Calculated properties

## Ag₅InF₈ (silver indium fluoride) (space group #12)
r2SCAN meta-GGA results
bulk modulus B: 47 GPa

## ScPt2Sn (space group Cmcm)
r2SCAN meta-GGA results
maximum ρλ over the transport axes: 34.2 ×10⁻¹⁶ Ω m²

## In₂Au₂Sn intermetallic (space group #164)
MACE-MPA-0 (machine-learned potential) results
volume: 24.7 Å³ per atom

## LiAs (space group P21/c)
r2SCAN meta-GGA results
shear modulus μ: 19.7 GPa
elastic modulus (E): 49.5 GPa
transverse contraction ratio: 0.26
crystallographic density D_x: 3.76 g/cc
inverse volume compressibility: 32.6 GPa
A^U: 0.54
observed: density = 3.77 g/cm³ (monoclinic, X-ray)

## Rb3U2TiSe6 (space group C2/m)
HSE06 hybrid DFT results
calculated band gap: 0.12 eV

## K₂PbZn₂Se₄ (potassium lead zinc selenide) (space group #12)
r2SCAN+rVV10 results
hull distance: 23 meV atom⁻¹
cohesion energy: 3.12 eV per atom
crystallographic density D_x: 4.96 g/cc
formation energy E_f calculated with spin–orbit coupling (SOC): -0.967 eV per atom

## CuC₄N₂H₄Cl₂ (space group #12), at a pressure of 3 GPa
PBEsol+DMFT results
calculated band gap: 1.65 eV

## YCo₄Al intermetallic (space group #216)
r2SCAN meta-GGA results
number of electrons in occupied 4d states per Y atom: 2.6
barycentre of the filled part of the Y 4d band referenced to the Fermi energy: -2.87 eV
number of electrons in occupied 3d states per Co atom: 7.8
barycentre of the filled part of the Co 3d band referenced to the Fermi energy: -2.65 eV
number of electrons in occupied 3p states per Al atom: 2.5
barycentre of the filled part of the Al 3p band referenced to the Fermi energy: -3.28 eV

## CdCaC₂O₆ (space group #148), Ag incorporated on the Ca sublattice (Ag_{Ca}), 1/4 substitution
SCAN+rVV10 results
remark: doubtful: it includes the strain energy of another functional's geometry
energy of substitution: 8.03 eV

## BaSn₂O₄H₂ (space group #11)
HSE06 hybrid DFT results
calculated band gap: 2.65 eV

## Ba₄PtAu₂ intermetallic (space group #12)
r2SCAN meta-GGA results
density of states at the Fermi energy including spin-orbit interaction: 0.43 per eV per atom

## CoIrZnGe (space group F-43m)
r2SCAN meta-GGA results
volume: 13.0 Å³ per atom

## ordered Cd₀.₂₅Zn₀.₇₅O (space group #31), F incorporated on the O sublattice (F_{O}), at (0, 0.8, 0.13), Wyckoff 2a
r2SCAN with HSE06 band edges results
remark: further charges may be stable
(+/0) level relative to the valence band maximum: 1.96 eV
(+/0) level's depth below the conduction band minimum: 0.02 eV

## ordered GaSb₀.₂₅As₀.₇₅ (space group #36)
SCAN results
remark: doubtful: it includes the strain energy of another functional's geometry
total-energy difference E − E(ordered P63mc): 2.157 meV atom⁻¹

## tetragonal FeF₂(110)/cubic C(111) interface
r2SCAN+rVV10 results
shortest interfacial contact distance: 1.43 Å

## Ir₃Sn₇ intermetallic (space group #229), element: Sn
r2SCAN, calibrated results
IS (119Sn): 1.92 mm/s

## kesterite CZGeS (space group #82)
r2SCAN meta-GGA results
high-frequency edge of the phonon DOS: 389 1/cm
maximum ω_LO(Γ): 387 1/cm
arithmetic mean of the phonon frequencies: 213 1/cm
Debye characteristic temperature from the first moment of the phonon spectrum: 408 K
maximum phonon gap: 58 1/cm
zero-point vibrational energy: 39.5 meV atom⁻¹
observed: Cu2ZnGeS4 (I-42m): Debye temperature = 340 K (polycrystal, from elastic constants, from ultrasonic pulse-echo speeds of sound)

## PbTiO₃ (lead titanium oxide) (space group #148)
r2SCAN meta-GGA results
hull distance: 20 meV atom⁻¹
cohesion energy: 5.73 eV per atom
crystallographic density D_x: 6.15 g/cc
formation energy E_f calculated with spin–orbit coupling (SOC): -2.473 eV per atom
observed: PbTiO3 (P4mm): formation enthalpy = -1194 kJ/mol (298 K, Kubaschewski's thermochemical tables); PbTiO3 (perovskite, P4mm): density = 8.014 g/cm³ (from unit-cell volume)

## K₃TlCl₄ (potassium thallium chloride) (space group #139)
r2SCAN+rVV10 results
E(VB) − E(VB−1): 1.74 eV

## As₂Se₂S (space group #12)
rev-vdW-DF2 results
interchain binding energy: 386 meV/Å
E_chain − E_bulk per unit length (free chain vs. most stable solid): 386 meV/Å

## ScGa₅N₆ (scandium gallium nitride) (space group #8)
r2SCAN meta-GGA results
volume: 11.9 Å³ per atom

## Cr5Mn4 (space group I4/mmm)
r2SCAN + SOC results
MAE density: -0.15 MJ/m³
magnetic anisotropy energy (MAE): -0.013 meV per magnetic atom

## MnGa₄ intermetallic (space group #229)
PBE0 results
volume: 17.9 Å³ per atom

## C₂₁H₁₅F₂NO (space group #4)
r2SCAN+rVV10 results
magnitude of the N quadrupole coupling constant: 4.92 MHz
highest pure quadrupole resonance frequency of nitrogen: 4.08 MHz